First-principles data

r2SCAN+rVV10 predicts that glassy silicon yttrium aluminum oxide (Y/(Si+Y+Al) = 0.32, Al/(Si+Y+Al) = 0.18) (remark: a learned potential made the glass; this method failed its lab check; its conductivities tend to be low) has a harmonic Allen-Feldman heat conductivity at 300 K of 0.792 W/m·K and a thermal diffusivity coefficient at 300 K of 0.381 mm²/s.
DFT-HSE06 predicts that triclinic Cr4Mn5O12 (space group P-1) has a theoretical electronic band gap of 2.35 eV.
r2SCAN+rVV10 predicts that triclinic C10H32CuN2O14P4 (space group P-1) has a μ0M of 0.022 T.
DFT-HSE06 predicts that the Ti–Si complex (Ti_Al–Si_Al) in AlN has a pairing energy (positive means attraction) for Si_Al[+] + Ti_Al[+] → (Si_Al–Ti_Al)[2+] of -0.55 eV, a pairing energy (positive means attraction) for Si_Al[+] + Ti_Al[0] → (Si_Al–Ti_Al)[+] of 0.13 eV, a pairing energy (positive means attraction) for Si_Al[+] + Ti_Al[-] → (Si_Al–Ti_Al)[0] of 0.71 eV and a pairing energy (positive means attraction) for Si_Al[+] + Ti_Al[-] + e⁻ → (Si_Al–Ti_Al)[-] of 0.79 eV.
r2SCAN+U gives Cs2SrPuO4 (space group P2/m) a mean Bader charge on cesium atoms of 0.79 e, a mean Bader charge on strontium atoms of 1.57 e, a mean Bader charge on plutonium atoms of 2.34 e and a mean Bader charge on oxygen atoms of -1.37 e.
DFT-PBEsol predicts that a (010)-oriented surface of monoclinic WTi2CaO8 (space group C2/m) (9.6 Å film) has a theoretical direct gap Eg,dir of 1.938 eV.
DFT-r2SCAN predicts that orthorhombic Gd2CN3I (space group Cmmm) has a hole effective mass along the c axis of 0.69 m0, an effective hole mass parallel to b of 3.6 m0 and an effective hole mass parallel to a of 4.0 m0.
a hybrid's calculation of manganese's light (HSE06 ΔSCF on r2SCAN+U's structure, scaled to measurement) gives Ag2Mg3Cd2I12 (space group P2/m) (ion: Mn2+) a Mn²⁺ photoluminescence (PL) energy of 1.86 eV.
DFT-r2SCAN gives tetragonal GaRhAg2 (space group P4/mmm) a theoretical electronic band gap of 0.00 eV.
DFT-r2SCAN gives orthorhombic Y3GeSe2 (space group Immm) a V/N of 24.6 Å^3/atom.
DFT-r2SCAN gives orthorhombic NbTi3C4 (space group Cmmm) a K0 of 276 GPa.
r2SCAN+rVV10 predicts that tetragonal LaCaSe2 (space group I41/amd) has a bare conduction-electron plasma energy Ep of 3.77 eV, a minimum unscreened ħω_p over polarizations of 3.19 eV, an energy of the lowest-lying plasmon of 1.60 eV, an energy width of the transparent range above the plasmon of 0.03 eV, a solar absorptance of an opaque sample of 61 % and a fraction of daylight transmitted by a 10-nm-thick film of 79 %.
DFT-PBEsol gives rhombohedral PbSnSr8O12 (space group R-3) (-1% uniaxial strain along [11-20]) a V/N of 15.5 Å^3/atom.
r2SCAN shifted to the HSE06 gap predicts that monoclinic Ru2ZnSr3O9 (space group P21/c) has a RI (long-wavelength limit) of 2.49, an optical permittivity ε_opt of 6.20, an index of refraction at 589 nm of 2.74, a birefringence in the long-wavelength limit of 0.023, a birefringence at 589 nm of 0.049 and a direct optical absorption onset E_onset at 1 μm⁻¹ of 2.71 eV.
DFT-r2SCAN gives hexagonal PtSmAs (space group P63/mmc) an ωp of 2.64 eV, a √⟨v_F²⟩ of 4.67 ×10⁵ m/s, a figure of merit ρ0λ of 36.9 ×10⁻¹⁶ Ω m², a minimum plasma energy ħω_p of 2.62 eV, a ħω_p (max) of 2.68 eV and a ρ × λ (best axis) of 27.8 ×10⁻¹⁶ Ω m².
DFT (LDA) predicts that cubic CrMo3 (space group Pm-3n) has a V/N of 14.2 Å^3/atom.
r2SCAN+rVV10 gives cubic Sn2LiS4 (space group Fd-3m) a V/N of 21.7 Å^3/atom.
r2SCAN+rVV10 predicts that glassy Si3C2 (2.417 g/cc) (remark: a learned potential made the glass) has a harmonic vibrational heat capacity per unit mass at 100 K of 0.209 J/(g K), a harmonic vibrational heat capacity per unit mass at 150 K of 0.387 J/(g K), a harmonic vibrational heat capacity per unit mass at 200 K of 0.540 J/(g K), a harmonic vibrational heat capacity per unit mass at 250 K of 0.664 J/(g K), a harmonic vibrational heat capacity per unit mass at 300 K of 0.760 J/(g K) and a harmonic vibrational heat capacity per unit mass at 400 K of 0.891 J/(g K).
r2SCAN+rVV10 predicts that monoclinic Sr6Te5Se (space group C2/m) (at 300 K) has a κL,a of 6.3 W/m·K, a lattice thermal conductivity along the b axis of 5.7 W/m·K and a phonon thermal conductivity parallel to c of 6.4 W/m·K.
DFT-r2SCAN predicts that NaCaAlF6·H2O (space group P21/c) has a V/N of 10.2 Å^3/atom. Measurements on it find a volume of 10.29 Å³/atom (diffraction).
DFT-r2SCAN gives orthorhombic GaY4N5 (space group Immm) a mh* (harmonic average over directions) of 0.454 m0.
DFT-r2SCAN predicts that orthorhombic La2Mg (space group Cmcm) (-1% biaxial strain in the (001) plane) has a wavenumber of the lowest-lying optical phonon at the Brillouin zone centre (negative if imaginary) of 20.47 1/cm.
r2SCAN with HSE06 band edges gives a Li dopant on a Be site in tetragonal BeMgSe2 (space group I-42d) (in the growth that favours it most) (remark: further charges may be stable) an energy of defect formation with the Fermi level at the gap centre of -0.02 eV.
r2SCAN+rVV10 gives cubic LaPd3(100) on top of cubic KBr(100) a minimum distance across the interface d_min of 2.81 Å.